Computed values

We ran r2SCAN on NdGeBO5 in P21/c and found that its G-modulus is 68.3 GPa, its tensile modulus is 176 GPa, its Poisson's ratio ν is 0.29, its D_calc is 5.37 g/cc, its modulus of hydrostatic compression is 138 GPa and its elastic anisotropy index Aᵁ is 0.08. We ran r2SCAN+rVV10 with HSE06 band edges on a film of GaAs(110) (F-43m) on LaScO3(100) (Pnma) and found that its valence band offset (GaAs relative to LaScO3) is 3.20 eV and its conduction band offset (GaAs relative to LaScO3) is -1.33 eV. We ran r2SCAN+rVV10 on C22H34Cu2I2O4S4 in C2/m and found that its E above hull is 147 meV atom⁻¹, its cohesive energy of the solid is 4.36 eV atom⁻¹, its D_calc is 2.13 g/cc and its ΔHf (incl. SOC) is -0.187 eV atom⁻¹. When glassy (Ge0.4Zr0.4Hf0.2)O2 is calculated with r2SCAN+rVV10 (remark: a learned potential made the glass; this method failed its lab check; its conductivities tend to be low), the Allen–Feldman thermal conductivity κAF at T = 600 K is 0.955 W/(m K). When RhRu in P-3m1 (+3% strain along [11-20], no Poisson relaxation) is calculated with optB88-vdW, the density of states N(E) averaged over approximately EF ± 0.2 eV is 1.241 states/eV per atom. When CaMgAsCl in R-3m is calculated with r2SCAN+rVV10 shifted to the HSE06 gap, the zero-frequency electronic refractive index is 2.34, the high-frequency dielectric constant is 5.46, the real refractive index (589 nm) is 2.50, the long-wavelength refractive-index anisotropy is 0.037, the 589 nm birefringence is 0.063 and the Abbe number is 10. When Au5Sc in Cmmm is calculated with r2SCAN, the mean Bader effective charge QB of Sc is 1.75 e and the mean Bader effective charge QB of Au is -0.35 e. When AlInIr2Ti2Mg2 in P-4m2 ((001) biaxial strain, ε = -0.5%) is calculated with MVS (remark: doubtful), the electron effective mass m* is 0.97 m_0. When VRh3Na4S8 in R-3m is calculated with r2SCAN + SOC, the orbital moment μL of Rh for spins parallel to the a axis is -0.002 Bohr magnetons and the orbital moment μL of V for spins parallel to the a axis is -0.040 Bohr magnetons. When Sn3P4O14 in P2_1/c is calculated with r2SCAN shifted to the HSE06 gap, the refractive index (589 nm, 22° from c) is 1.76, the b-axis refractive index at 589 nm is 1.76 and the real part of the refractive index at 589 nm with the electric field 39° off the a axis is 1.77. We ran r2SCAN with HSE06 band edges on a Si atom occupying a vanadium lattice site (Si_V) in VScO4 in Cmcm (remark: further charges may be stable) and found that its emission bandwidth at 300 K for electron capture by a center of charge 0 is 0.78 eV. When half-Heusler CoZrSb in F-43m is calculated with HSEsol, the bulk modulus B is 163 GPa. As measured, it has a bulk modulus of 135 GPa.